crystal  space group  system  theory  average volume per atom [A^3/atom]  measured
Sc2O3  No. 70  spin-restricted  r²SCAN  13  Sc2O3 (Ia-3): volume = 11.96 Å³/atom (diffraction)
HgMg5S4Te2  No. 146  -  HSE  26  -
TiSnPtSe6  No. 156  -  HSE06+D3(BJ)  22  -
C12H21NO  P-1  -  r2SCAN+rVV10  8  -
Mo0.767W0.233C  No. 187  random mixed crystal  r²SCAN  10  -
Hf8N5  No. 115  -  r²SCAN  14  -
CoGe7  No. 123  -  r²SCAN  18  -
Pd4Ga3Si  R3  -  r²SCAN  15  -
CsCeSiSe4  P212121  -  r2SCAN+rVV10  31  -
La3YS6  No. 156  -  GAM  27  -
BaTcO4Cl  No. 12  -  r²SCAN  23  -
Ca2CuO3  No. 71  -  r2SCAN+U  12  volume = 12.56 Å³/atom (diffraction)
C24H26Cd2N4O10  No. 2  -  r2SCAN+rVV10  9  -
wurtsalt ZnZrN2  -  +1.5% (0001) biaxial strain  GGA-PBEsol  12  -
Ti5W4  P-3m1  -  r2SCAN+SOC  16  -
HgIn4P4S  No. 160  -  r2SCAN+rVV10  26  -